First-principles data

rutile manganese(II) fluoride / vdW-DF2 / mean atomic volume: 13.9 Å³ per atom [experimental value: volume = 13.11 Å³/atom (diffraction)]
zinc hafnium oxide (ZnHfO3) (R-3c) / MACE-MPA-0 (machine-learned potential) / mean atomic volume: 12.1 Å³ per atom
AlB2-type ZrB2 (P6/mmm) / PET-OMAD-S (machine-learned potential) / mean atomic volume: 10.1 Å³ per atom [experimental value: volume = 10.18 Å³/atom (diffraction)]
Cs5CuNi2Al2O10 (P1) / r²SCAN+U / mean atomic volume: 20.9 Å³ per atom